Simulation summary

MS2 run on Ge3Si5 [P-43m] finished: theoretical smallest direct gap = 0.915 eV
rev-vdW-DF2 run on AlI2Br [C2/m] finished: theoretical smallest direct gap = 3.047 eV
HSE06+D3(BJ) run on Si2Sb2TeSe5 [P1], P = 1 GPa finished: theoretical smallest direct gap = 0.781 eV
r2SCAN+D3(BJ) run on Li2AgBiF6 (lithium silver bismuth fluoride) [R3] finished: theoretical smallest direct gap = 3.928 eV
DFT-HSE06 run on GeSiC(010) surface [Cm], slab thickness = 9.9 Å (remark: doubtful) finished: theoretical smallest direct gap = 0.546 eV
DFT-r2SCAN run on Lu4Sn3PbO14 (lutetium tin lead oxide) [R-3m] finished: theoretical smallest direct gap = 2.534 eV
DFT-HSE06 run on Cd6S2Te3Se [Cm] finished: theoretical smallest direct gap = 0.964 eV
MS1 run on MgO [I4/m] finished: theoretical smallest direct gap = 3.934 eV; vs experimental value: MgO (rock salt, Fm-3m): band gap 7.7 eV
DFT-r2SCAN run on GaSc2N3 [Cmcm], Cmcm order with 67% unlike pairs finished: theoretical smallest direct gap = 1.940 eV
r2SCAN+rVV10+SOC run on Mo2SSeTe2 [R3m], (0001)-plane biaxial strain: +2.4% (remark: doubtful: the gap is so narrow that the bands may be crossed or inverted) finished: theoretical smallest direct gap = 0.694 eV
GW (G0W0@HSE06) run on Na3Hg2In3Te8 (sodium mercury indium telluride) [P-4] finished: theoretical smallest direct gap = 1.553 eV
HSEsol run on wurtzite-stannite Cu2ZnGeS4 [Pmn21], +1.6% uniaxial strain along [010], other dimensions held finished: theoretical smallest direct gap = 1.692 eV; vs experimental value: unstrained Cu2ZnGeS4 (Pmn21): smallest direct gap 2.38 eV (300 K, electrolyte electroreflectance)
TASK run on Na2UF8 (sodium uranium fluoride) [I4/mmm] finished: theoretical smallest direct gap = 3.776 eV
DFT-PBEsol run on m-hafnium dioxide, sheared by +2.25% between the [001] and [010] axes finished: theoretical smallest direct gap = 4.051 eV; vs experimental value: unstrained HfO2 (monoclinic, P21/c): smallest direct gap 5.61 eV (powder, 300 K, diffuse reflectance)
GW (G0W0@HSE06) run on SiGe [P63mc] finished: theoretical smallest direct gap = 1.612 eV
DFT-PBEsol run on CuCdGaS3 (copper cadmium gallium sulfide) [Cm], +3% biaxial (001) strain at constant perpendicular cell length (remark: doubtful: the gap is so narrow that the bands may be crossed or inverted) finished: theoretical smallest direct gap = 0.045 eV
DFT-HSE06 run on GaAlN2 (gallium aluminum nitride), (010)-cut slab, approximately 8 Å thick, with In on the outermost Ga sites finished: theoretical smallest direct gap = 2.944 eV
DD-r2SCANH run on KCN [Pmmn] finished: theoretical smallest direct gap = 10.31 eV
DFT-HSE06 run on Ra2AsI [R-3m], -2% uniaxial deformation along [11-20] finished: theoretical smallest direct gap = 1.877 eV
DFT-HSE06 run on YTiNO2 [I212121] finished: theoretical smallest direct gap = 2.797 eV
DFT-PBEsol run on CuCNSe [P6_3mc], constrained to the CuCNS lattice finished: theoretical smallest direct gap = 1.929 eV
DD-r2SCANH run on AlGa4P4As [Imm2], (010)-plane biaxial strain: -1.6% finished: theoretical smallest direct gap = 2.098 eV
SOGGA11 run on Al2BP3 [Imm2], (001)-plane biaxial strain: +1.5% finished: theoretical smallest direct gap = 0.703 eV
DFT-PBEsol run on In2AlP2Sb [P3m1] finished: theoretical smallest direct gap = 0.185 eV
DD-r2SCANH run on Cd3Zn3S2Se4 [Pm], +1.6% biaxial strain in the (001) plane finished: theoretical smallest direct gap = 1.971 eV
DFT-HSE06 run on CdSc2O4 [P-42m] finished: theoretical smallest direct gap = 4.418 eV
DFT (LDA) run on Hf2SnS2Se4 [P3m1], +3% biaxial strain in the (0001) plane finished: theoretical smallest direct gap = 1.074 eV
HSE06+D3 run on ZrSe2O6 [P-3m1], +3% biaxial (0001) strain at constant perpendicular cell length (remark: doubtful: it relaxed to a cell whose proportions differ from the given one's by over 8%) finished: theoretical smallest direct gap = 5.384 eV, hole mass (harmonic mean over directions) = 1.898 m_e, energy relative to the unstrained cell = 16.38 meV/atom, mean in-plane stress, positive in tension = 5.272 GPa
DFT (LDA) run on diarsenic trioxide [P31c] finished: theoretical smallest direct gap = 2.811 eV; vs experimental value: As2O3 (monoclinic, P21/c): band gap 4.0 eV
DFT-r2SCAN run on La2ScGaO6 (lanthanum scandium gallium oxide) [C2/m], constrained to the La2ScAlO6 lattice finished: theoretical smallest direct gap = 4.779 eV
DFT-HSE06 run on CaRbH2F [P4/mmm], +1.6% uniaxial deformation along [100] finished: theoretical smallest direct gap = 4.251 eV
DFT-HSE06 run on BaAl2SnO6 (barium aluminum tin oxide) [P4/mmm], P = 12 GPa finished: theoretical smallest direct gap = 1.147 eV